Task: estimate the PET-OMat-S (machine-learned potential) result for HgZn2S2Se in Imm2, No. 44.
Answer: lowest optical phonon at the zone centre (negative if imaginary) 33.26 cm⁻¹, mean lattice thermal conductivity at 300 K 1.877 W/(m K) and mean lattice thermal conductivity at 300 K with a single isotope of each element 1.910 W/(m K)

Q: What does HSE give for Te in R-3m, No. 166?
A: The theoretical band gap is 0.46 eV.
In experiments on Te (P3121), the band gap is 0.33 eV.